Simulation summary

[r2SCAN] Zr2Ni6Rh (C2/m): E_above_hull = 39 meV per atom, cohesive energy = 5.38 eV/atom, total DOS at the Fermi energy = 0.91 per eV per atom, bare Sommerfeld coefficient = 19.17 mJ/(mol K²), volumetric mass density = 8.92 g/cm³
[r2SCAN] Ca2YNi4Ga2 (C2/m): E_above_hull = 48 meV per atom, cohesive energy = 4.02 eV/atom, total DOS at the Fermi energy = 0.62 per eV per atom, bare Sommerfeld coefficient = 13.23 mJ/(mol K²), volumetric mass density = 5.57 g/cm³
[r2SCAN] Mn5B3 (I4/mcm): E_above_hull = 42 meV per atom, cohesive energy = 4.65 eV/atom, total DOS at the Fermi energy = 0.39 per eV per atom, bare Sommerfeld coefficient = 7.36 mJ/(mol K²), volumetric mass density = 7.00 g/cm³
[r2SCAN] PdBi (P21/c): E_above_hull = 37 meV per atom, cohesive energy = 3.45 eV/atom, total DOS at the Fermi energy = 0.44 per eV per atom, bare Sommerfeld coefficient = 2.08 mJ/(mol K²), volumetric mass density = 12.23 g/cm³, formation energy with SOC = -0.194 eV/atom; vs measured: PdBi (P21): Sommerfeld coefficient 4.42 mJ/(mol K²) (below 5 K, from the heat capacity, on a single crystal); PdBi (sobolevskite, P63/mmc): density 11.88 g/cm³ (X-ray density)
[r2SCAN] Ti2Co3Zn2 (R-3m): E_above_hull = 116 meV per atom, cohesive energy = 3.96 eV/atom, total DOS at the Fermi energy = 0.56 per eV per atom, bare Sommerfeld coefficient = 9.24 mJ/(mol K²), volumetric mass density = 7.20 g/cm³
[r2SCAN] Y2In3Ga2 (Cmmm): E_above_hull = 92 meV per atom, cohesive energy = 3.56 eV/atom, total DOS at the Fermi energy = 0.50 per eV per atom, bare Sommerfeld coefficient = 8.19 mJ/(mol K²), volumetric mass density = 6.59 g/cm³
[r2SCAN] V3Ni4P4 (Pm): E_above_hull = 5 meV per atom, cohesive energy = 4.97 eV/atom, total DOS at the Fermi energy = 0.33 per eV per atom, bare Sommerfeld coefficient = 8.7 mJ/(mol K²), volumetric mass density = 6.25 g/cm³
[r2SCAN] La9InAl2 (P4/mmm): E_above_hull = 29 meV per atom, cohesive energy = 4.02 eV/atom, total DOS at the Fermi energy = 1.41 per eV per atom, bare Sommerfeld coefficient = 39.8 mJ/(mol K²), volumetric mass density = 6.21 g/cm³
[r2SCAN] GdY2Rh2PdTl3 (Amm2): E_above_hull = 0.0 meV per atom, cohesive energy = 4.38 eV/atom, total DOS at the Fermi energy = 0.59 per eV per atom, bare Sommerfeld coefficient = 12.60 mJ/(mol K²), volumetric mass density = 10.65 g/cm³, formation energy with SOC = -0.686 eV/atom
[r²SCAN+rVV10] BaIrGa (P4/nmm): E_above_hull = 1 meV per atom, cohesive energy = 4.82 eV/atom, total DOS at the Fermi energy = 0.09 per eV per atom, bare Sommerfeld coefficient = 0.63 mJ/(mol K²), volumetric mass density = 8.46 g/cm³, formation energy with SOC = -0.515 eV/atom
[r2SCAN] Ti5Te (Cmmm): E_above_hull = 75 meV per atom, cohesive energy = 4.50 eV/atom, total DOS at the Fermi energy = 0.75 per eV per atom, bare Sommerfeld coefficient = 10.62 mJ/(mol K²), volumetric mass density = 5.69 g/cm³, formation energy with SOC = -0.216 eV/atom
[r²SCAN+U] BaLa4Mn5O15 (C2/m): E_above_hull = 11 meV per atom, total DOS at the Fermi energy = 0.08 per eV per atom, bare Sommerfeld coefficient = 4.8 mJ/(mol K²), volumetric mass density = 6.71 g/cm³